{"formula": "trigonal Bi2CF2", "sg": "P-3m1", "xc": "r2SCAN+rVV10", "elastic tensor component C44 [GPa]": 45.46, "Poisson's ratio νH in the Hill approximation": 0.333}
{"formula": "Ge13C", "sg": "I-4m2", "xc": "PET-OMAD-S (machine-learned potential)", "elastic tensor component C44 [GPa]": 51.46, "Poisson's ratio νH in the Hill approximation": 0.256, "Vickers hardness (empirical model) [GPa]": 6.395, "aggregate compressional wave velocity VP [km s⁻¹]": 4.882, "transverse elastic wave velocity in the polycrystal [km s⁻¹]": 2.796, "ΘD (elastic) [K]": 335.6}
{"formula": "rhombohedral GaIn4AsP4", "sg": "R3m", "xc": "PET-OMat-S (machine-learned potential)", "elastic tensor component C44 [GPa]": 27.61, "Poisson's ratio νH in the Hill approximation": 0.273, "Vickers hardness (empirical model) [GPa]": 4.730, "aggregate compressional wave velocity VP [km s⁻¹]": 4.639, "transverse elastic wave velocity in the polycrystal [km s⁻¹]": 2.592, "ΘD (elastic) [K]": 290.3}
{"formula": "Ba2PI", "sg": "P-3m1", "xc": "PET-OMat-S (machine-learned potential)", "elastic tensor component C44 [GPa]": 9.04, "Poisson's ratio νH in the Hill approximation": 0.282, "aggregate compressional wave velocity VP [km s⁻¹]": 2.964, "transverse elastic wave velocity in the polycrystal [km s⁻¹]": 1.632, "ΘD (elastic) [K]": 156.8}
{"formula": "Cd2MnCl6", "sg": "P-31m", "xc": "rVV10", "elastic tensor component C44 [GPa]": 6.67, "highest zone-center phonon frequency of the computed cell [cm⁻¹]": 225.9, "maximum local spin moment [Bohr magnetons]": 4.492, "Poisson's ratio νH in the Hill approximation": 0.307}
{"formula": "CuTlTe2", "sg": "I-42d", "xc": "PET-MAD-S 1.6 (machine-learned potential)", "elastic tensor component C44 [GPa]": 26.84, "Poisson's ratio νH in the Hill approximation": 0.323, "aggregate compressional wave velocity VP [km s⁻¹]": 3.173, "transverse elastic wave velocity in the polycrystal [km s⁻¹]": 1.622, "ΘD (elastic) [K]": 171.6}
{"formula": "Ga2GeSe", "sg": "I-42d", "xc": "DFT (r2SCAN)", "elastic tensor component C44 [GPa]": 44.83, "Poisson's ratio νH in the Hill approximation": 0.251, "aggregate compressional wave velocity VP [km s⁻¹]": 4.603, "transverse elastic wave velocity in the polycrystal [km s⁻¹]": 2.655, "ΘD (elastic) [K]": 305.2}
{"formula": "cubic HfTiMoNi", "sg": "F-43m", "xc": "hybrid DFT (HSE06)", "elastic tensor component C44 [GPa]": 68.59, "Poisson's ratio νH in the Hill approximation": 0.298, "aggregate compressional wave velocity VP [km s⁻¹]": 5.226, "transverse elastic wave velocity in the polycrystal [km s⁻¹]": 2.803, "ΘD (elastic) [K]": 372.7}
{"formula": "trigonal RuNi2Al3", "sg": "P-3m1", "xc": "MACE-MPA-0 (machine-learned potential)", "elastic tensor component C44 [GPa]": 57.45, "Poisson's ratio νH in the Hill approximation": 0.331, "aggregate compressional wave velocity VP [km s⁻¹]": 6.386, "transverse elastic wave velocity in the polycrystal [km s⁻¹]": 3.208, "ΘD (elastic) [K]": 459.7}
{"formula": "Zn2AsBr", "sg": "P-4m2", "xc": "PET-OMAD-S (machine-learned potential)", "elastic tensor component C44 [GPa]": 18.75, "Poisson's ratio νH in the Hill approximation": 0.319, "aggregate compressional wave velocity VP [km s⁻¹]": 3.697, "transverse elastic wave velocity in the polycrystal [km s⁻¹]": 1.905, "ΘD (elastic) [K]": 219.2}
{"formula": "rhombohedral CdHg4S4Se", "sg": "R3m", "xc": "PET-MAD-S 1.6 (machine-learned potential)", "elastic tensor component C44 [GPa]": 10.75, "Poisson's ratio νH in the Hill approximation": 0.386, "aggregate compressional wave velocity VP [km s⁻¹]": 3.167, "transverse elastic wave velocity in the polycrystal [km s⁻¹]": 1.365, "ΘD (elastic) [K]": 153.6}
{"formula": "MoPt2Al4", "sg": "R-3m", "case": "on the lattice of CrPt2Al4", "xc": "MACE-MPA-0 (machine-learned potential)", "elastic tensor component C44 [GPa]": 85.36, "Poisson's ratio νH in the Hill approximation": 0.301, "aggregate compressional wave velocity VP [km s⁻¹]": 5.757, "transverse elastic wave velocity in the polycrystal [km s⁻¹]": 3.070, "ΘD (elastic) [K]": 409.9}
{"formula": "trigonal Li2SrPbBi2", "sg": "P-3m1", "xc": "SevenNet-l3i5 (machine-learned potential)", "elastic tensor component C44 [GPa]": 6.74, "Poisson's ratio νH in the Hill approximation": 0.378, "aggregate compressional wave velocity VP [km s⁻¹]": 2.008, "transverse elastic wave velocity in the polycrystal [km s⁻¹]": 0.890, "ΘD (elastic) [K]": 97.97}
{"formula": "trigonal HfTiN", "sg": "P3m1", "xc": "PET-OMat-S (machine-learned potential)", "elastic tensor component C44 [GPa]": 52.02, "Poisson's ratio νH in the Hill approximation": 0.292, "aggregate compressional wave velocity VP [km s⁻¹]": 5.288, "transverse elastic wave velocity in the polycrystal [km s⁻¹]": 2.867, "ΘD (elastic) [K]": 394.4}
{"formula": "trigonal Mg4STe3", "sg": "P3m1", "xc": "PET-OMat-S (machine-learned potential)", "elastic tensor component C44 [GPa]": 10.45, "Poisson's ratio νH in the Hill approximation": 0.353, "aggregate compressional wave velocity VP [km s⁻¹]": 3.957, "transverse elastic wave velocity in the polycrystal [km s⁻¹]": 1.886, "ΘD (elastic) [K]": 200.2}
{"formula": "Co4Pd8NiPt3", "sg": "R3m", "xc": "EAM (force field)", "elastic tensor component C44 [GPa]": 54.34, "highest zone-center phonon frequency of the computed cell [cm⁻¹]": 255.5, "Poisson's ratio νH in the Hill approximation": 0.365, "aggregate compressional wave velocity VP [km s⁻¹]": 4.754, "transverse elastic wave velocity in the polycrystal [km s⁻¹]": 2.190, "ΘD (elastic) [K]": 307.4}
{"formula": "cubic BaLu2O4", "sg": "Fd-3m", "xc": "hybrid DFT (HSE06)", "elastic tensor component C44 [GPa]": 53.16, "Poisson's ratio νH in the Hill approximation": 0.356, "aggregate compressional wave velocity VP [km s⁻¹]": 4.653, "transverse elastic wave velocity in the polycrystal [km s⁻¹]": 2.200, "ΘD (elastic) [K]": 287.7}
{"formula": "Cs3K3Bi2", "sg": "P3m1", "xc": "PET-OMAD-S (machine-learned potential)", "elastic tensor component C44 [GPa]": 4.19, "Poisson's ratio νH in the Hill approximation": 0.273, "aggregate compressional wave velocity VP [km s⁻¹]": 2.041, "transverse elastic wave velocity in the polycrystal [km s⁻¹]": 1.141, "ΘD (elastic) [K]": 103.1}
{"formula": "rhombohedral Ti2CoRuSi2", "sg": "R3m", "xc": "SevenNet-0 (machine-learned potential)", "remark": "doubtful: it relaxed to a cell whose proportions differ from the given one's by over 8%", "elastic tensor component C44 [GPa]": 19.43, "Poisson's ratio νH in the Hill approximation": 0.392, "aggregate compressional wave velocity VP [km s⁻¹]": 6.070, "transverse elastic wave velocity in the polycrystal [km s⁻¹]": 2.556, "ΘD (elastic) [K]": 356.7}
{"formula": "CsYBiH", "sg": "P3m1", "xc": "PET-MAD-S 1.6 (machine-learned potential)", "elastic tensor component C44 [GPa]": 8.66, "Poisson's ratio νH in the Hill approximation": 0.328, "aggregate compressional wave velocity VP [km s⁻¹]": 2.396, "transverse elastic wave velocity in the polycrystal [km s⁻¹]": 1.212, "ΘD (elastic) [K]": 120.1}
{"formula": "tetragonal YRuSi", "sg": "P4/nmm", "xc": "PET-OMat-S (machine-learned potential)", "elastic tensor component C44 [GPa]": 38.92, "Poisson's ratio νH in the Hill approximation": 0.268, "aggregate compressional wave velocity VP [km s⁻¹]": 5.221, "transverse elastic wave velocity in the polycrystal [km s⁻¹]": 2.941, "ΘD (elastic) [K]": 362.8}
{"formula": "CsCl-type RuAl", "xc": "DFT (r2SCAN)", "elastic tensor component C44 [GPa]": 136.5, "Poisson's ratio νH in the Hill approximation": 0.275, "aggregate compressional wave velocity VP [km s⁻¹]": 6.899, "transverse elastic wave velocity in the polycrystal [km s⁻¹]": 3.844, "ΘD (elastic) [K]": 538.3, "expt.": "Poisson's ratio 0.28 (polycrystal, experimental column of Table 8)"}
{"formula": "MgY2SiN4", "sg": "I-42m", "xc": "MACE-MPA-0 (machine-learned potential)", "elastic tensor component C44 [GPa]": 45.40, "Poisson's ratio νH in the Hill approximation": 0.356, "aggregate compressional wave velocity VP [km s⁻¹]": 6.405, "transverse elastic wave velocity in the polycrystal [km s⁻¹]": 3.031, "ΘD (elastic) [K]": 416.3}
{"formula": "rhombohedral InBiSe2", "sg": "R-3m", "xc": "PET-OMAD-S+D3(BJ) (machine-learned potential)", "elastic tensor component C44 [GPa]": 37.43, "Poisson's ratio νH in the Hill approximation": 0.357, "aggregate compressional wave velocity VP [km s⁻¹]": 3.073, "transverse elastic wave velocity in the polycrystal [km s⁻¹]": 1.450, "ΘD (elastic) [K]": 163.9}